DFT results

| Crystal | Symmetry | Method | Lattice constant a [Å] | Lattice constant c [Å] | measured |
|---|---|---|---|---|---|
| Fe2BP3O12 | P63/m, No. 176 | r2SCAN+D4 | 7.993 | 7.407 | a = 8.031, c = 7.409 Å (293 K, diffraction) |